Measurements on Bi2K (cF24, Fd-3m, 24 atoms per cell) yield a unit cell volume of 862.8 Å³. By experiment, one obtains for U2N3 (P-3m1, Z = 1, diffraction) a unit cell volume of 69.09 Å³. Measurements on CrO2 (rutile, P42/mnm, 6 atoms per cell, powder XRD) yield a unit cell volume of 57.08 Å³. Measurements on Ba2InSbO6 (cubic, Fm-3m, Z = 4, doubled cell) yield a unit cell volume of 565.4 Å³. Measurements on MnPH6NO5 (Pmn21, Z = 2, 295 K, diffraction) yield a unit cell volume of 248.1 Å³. By experiment, one obtains for LiPrS2O8 (P21/c, Z = 4, diffraction) a unit cell volume of 619.2 Å³. By experiment, one obtains for BaIrF6 (R-3, hexagonal axes, Z = 3) a unit cell volume of 345 Å³. By experiment, one obtains for Mn3Cu2O8 (C2/m, Z = 2, diffraction) a unit cell volume of 261.1 Å³.